compound; space group; case; theory; result
Pd4AgAl5; P4/mmm, No. 123; -; r²SCAN; volume 14.6 Å³ per atom
GaClF2; P4/ncc, No. 130; -; optB86b-vdW; energy of formation -2.12 eV per atom
Im-3m Ta(110) on Cmce CoGe2(201); -; -; r2SCAN+rVV10; "work of separation 4.14 J/m²; shortest distance across 2.48 Å; contact potential 0.270 eV"
BxNi1−xAs (x = 0.733); F-43m, No. 216; randomly mixed alloy; r²SCAN; volume 14.6 Å³ per atom
NbFeNiRh; Pmmm, No. 47; -; r²SCAN; "permittivity at 633 nm (ε1) 8.5; permittivity at 633 nm (ε2) 50"
Pu2OBr8; Immm, No. 71; -; r2SCAN+rVV10 shifted to the HSE06 gap; "theoretical onset above band gap 0.08 eV; onset of direct absorption at 10 per μm 1.66 eV; direct absorption at 589 nm 16 per μm; efficiency of an ideal solar cell 0.5 μm thick by direct absorption 30.7 %"
CdSnSe; P3m1, No. 156; -; AM05; "density of states within about 0.2 eV of the Fermi level 0.339 states/eV per atom; mean Fermi velocity 7.829 10⁵ m/s"
fergusonite LuTaO4; C2/c, No. 15; Ti incorporated on the Ta sublattice; r2SCAN with HSE06 band edges; emission width at 300 K (electron capture at charge 0) 0.67 eV
UO2F2; R-3m, No. 166; two-dimensional crystal, 2-layer stack; rVV10; cleavage energy 0.26 J/m²
Rb2PtAs; Cmcm; -; HSE06; "sizes of the largest moments within atomic spheres (Pt) 0.16 μB; sizes of the largest moments within atomic spheres (As) 0.12 μB"
AgRuTeO6; P-31c, No. 163; -; r2SCAN shifted to the HSE06 gap; "theoretical onset above band gap 0.04 eV; onset of direct absorption at 10 per μm 1.52 eV; direct absorption at 589 nm 34 per μm; efficiency of an ideal solar cell 0.5 μm thick by direct absorption 29.6 %"
NbCd2Ag; P4/mmm; -; PBEsol; volume 18.1 Å³ per atom
SrAlB3O7; Cmme, No. 67; -; r²SCAN; static permittivity 8.9
MgO2; Pa-3; Al substituting for Mg, 1 in 16; r²SCAN; "net spin moment of the cell 1 μB; largest spin moment on one atom 0.071 μB"
Ru2Ni2Ge3Si; Pm, No. 6; -; r²SCAN; volume 13.9 Å³ per atom
SrCa2SnS4; P2/m, No. 10; -; r2SCAN+rVV10; "mean Bader basin volume (Sr) 18.2 Å³; mean Bader basin volume (Ca) 13.5 Å³; mean Bader basin volume (Sn) 22.9 Å³; mean Bader basin volume (S) 31.9 Å³"
SiTeCl; C2/m, No. 12; -; r2SCAN+rVV10; "mean Bader basin volume (Si) 13.6 Å³; mean Bader basin volume (Te) 45.2 Å³; mean Bader basin volume (Cl) 33.4 Å³"
NaBa4Al2B8O18Br3; P42nm; -; an estimate of Ce³⁺'s light (PBEsol ΔSCF and a learned potential's force constants); "estimated Stokes shift of Ce³⁺ 0.21 eV; estimated width of each of Ce³⁺'s two emission bands at 300 K 183 meV"
Y4Co2Zn3; P2/m, No. 10; -; r²SCAN; "nearest neighbours (Co–Co) 2.28 Å; nearest neighbours (Y–Co) 2.69 Å; nearest neighbours (Co–Zn) 2.75 Å; nearest neighbours (Zn–Zn) 2.84 Å"
Pt2Al; Pmma, No. 51; -; r²SCAN; net moment 0.00 μB per atom
Fe2Co3; I4/mmm; -; OFR2; "density 8.70 g/cm³; states at Fermi level 0.47 per eV per atom"
V2SeS3; C2/m, No. 12; -; r2SCAN+rVV10; volume 18.9 Å³ per atom
rock-salt CaPo; -; -; HSE06; "lattice thermal conductivity along a at 300 K by the Boltzmann equation in HSE06 7.53 W/(m K); lattice thermal conductivity along b at 300 K by the Boltzmann equation in HSE06 7.53 W/(m K); lattice thermal conductivity along c at 300 K by the Boltzmann equation in HSE06 7.53 W/(m K); free path beyond which half of the heat is carried at 300 K by the Boltzmann equation in HSE06 55.3 nm; mean lattice thermal conductivity with one isotope of each element at 300 K by the Boltzmann equation in HSE06 7.55 W/(m K); share of the heat-carrying phonons' scattering that is by four-phonon collisions at 300 K by the Boltzmann equation in HSE06 20.7 %"
Ga4HfSn2GeO14; P1, No. 1; -; HSE06; energy of formation -2.00 eV per atom